Computed values

| Crystal | Symmetry | System | Method | Calculated band gap [eV] | measured |
|---|---|---|---|---|---|
| CdSnAsP | I212121 | - | r2SCAN | 0.35 | - |
| Sr₄PbS₅ | #139 | same cell size and shape as Sr₄CaS₅ | r2SCAN | 1.71 | - |
| KAs4O6Br | P6/mmm | - | DD-RSH-CAM | 5.38 | - |
| MgHgSi₂Sb₄ | #82 | - | HSE06 | 0.86 | - |
| Li₃FeH₇ | #8 | - | HSE06 | 4.41 | - |
| Rb₃UPu₂Se₆ | #12 | - | HSE06 | 0.90 | - |
| orthorhombic KAlO₂ | - | (001) biaxial strain, ε = +1.6% | LDA | 3.89 | - |
| C₁₄H₁₃NO₃S | #2 | - | r²SCAN+rVV10 | 2.89 | - |
| HgMgSe₂ | #26 | (001) plane strained biaxially by +3.6%, remaining dimensions unchanged | HSE06 | 1.37 | - |
| stannite Cu₂MnGeSe₄ | - | - | r2SCAN | 0.42 | Cu2MnGeSe4 (Pmn21): band gap = 1.48 eV |
| LuOH | R-3m | - | HSE06 | 4.02 | - |
| SrI2 | P-62m | on the lattice of BaI2 | r2SCAN | 3.59 | - |
| CdGeZn₂O₄ | #10 | - | PBEsol | 0.56 | - |
| ZnCdC2N4 | P-3m1 | 3 + 3 superlattice | HSE06 | 3.51 | - |
| GaTaVO₆ | #102 | - | HSE06 | 3.19 | - |
| Ta₄WMo | #38 | - | PBEsol | 0.00 | - |
| CaSO₄ | #31 | - | HSE06 | 7.90 | - |
| AuInTe₄ | #12 | (001) plane strained biaxially by +3%, remaining dimensions unchanged | HSE06 | 0.00 | - |
| tetragonal PbTeO₃ | - | - | HSE06 | 3.73 | - |
| Ag₂B₄O₇ | #2 | - | HSE06 | 3.98 | - |
| IrAsTe4 | P2/m | - | HSE06 | 0.00 | - |
| CeSb | Fm-3m | - | HISS | 0.00 | band gap = 0 eV (a metal, no gap) |
| In₃P₂Sb | #156 | same cell size and shape as In₃P₂As | B3PW91 | 0.53 | - |
| Fr₂LuInI₆ | #225 | - | HSE06 | 3.02 | - |
| Mg₅SeS₄ | #139 | - | DD-r²SCANH with spin-orbit coupling | 4.29 | - |
| FeSbO₂Br | #4 | - | HSE06 | 3.15 | - |
| Ga₆AlPSb₆ | #44 | (001) biaxial strain, ε = -2% | HSE06 | 0.96 | - |
| SrCdSbF | #129 | - | HSE06 | 1.38 | - |
| monoclinic ZnSiO₃ pyroxene | - | - | G0W0 with spin-orbit coupling | 6.63 | - |
| Al₂GeTe | #122 | - | DD-RSH-CAM with spin-orbit coupling | 1.50 | - |
| Cu₂CdSiSe₂Te₂ | #5 | uniaxially strained by -3% along [001] | vdW-DF-cx | 0.39 | - |
| NH4GeCl3 | Pna21 | - | HSE06 | 3.90 | - |